MgNiP2O7 [P-1] | r2SCAN+U shifted to the HSE06 gap | n(589 nm) at 36° from c: 1.65 | refractive index for 589 nm light polarised at an angle of 52° to the a-axis: 1.68 | RI at 589 nm (vibration direction 26° from b): 1.69
Ag3MgF6 [P21/c] | r2SCAN shifted to the HSE06 gap | refractive index for 589 nm light polarised at an angle of 54° to the a-axis: 1.70 | refractive index along the b axis at 589 nm: 1.77 | n(589 nm) at 25° from c: 1.65
RbKVSe2S [C2/m] | r2SCAN+rVV10 shifted to the HSE06 gap | refractive index along the b axis at 589 nm: 2.10 | refractive index for 589 nm light polarised at an angle of 6° to the a-axis: 2.44 | refractive index at 589 nm for light polarized nearly perpendicular to the ab plane: 2.71
Sb2O5 [Pbam] | r2SCAN shifted to the HSE06 gap | refractive index along the a axis at 589 nm: 2.22 | refractive index along the b axis at 589 nm: 2.26 | refractive index for 589 nm light polarised parallel to the c-axis: 2.09 [experiment: Sb2O5 (C2/c): refractive index 2 (at 589 nm); Sb2O5 (phase not stated): refractive index 2 (mean index)]
Tl2MoCl6 [I4/mmm] | r2SCAN+U+rVV10 shifted to the HSE06 gap | refractive index for 589 nm light polarised normal to the c axis: 2.55 | refractive index for 589 nm light polarised parallel to the c-axis: 2.20
C5H4O2N4 [P-1] | r2SCAN+rVV10 shifted to the HSE06 gap | principal refractive index at 589 nm approximately along b*: 1.50 | refractive index for 589 nm light polarised at an angle of 10° to the a-axis: 1.92 | n(589 nm) at 30° from c: 2.06
post-perovskite NaMgF3 | r2SCAN shifted to the HSE06 gap | refractive index along the a axis at 589 nm: 1.37 | refractive index along the b axis at 589 nm: 1.37 | refractive index for 589 nm light polarised parallel to the c-axis: 1.36 [experiment: NaMgF3 (Pnma): refractive index 1.364 (at 589 nm, 298 K, mean refractive index in sodium light); NaMgF3 (neighborite): refractive index 1.364 (at 589 nm, single value for anisotropic crystal)]
Na6Sr3P4S16 [R3m] | r2SCAN shifted to the HSE06 gap | refractive index for 589 nm light polarised normal to the c axis: 2.16 | refractive index for 589 nm light polarised parallel to the c-axis: 2.14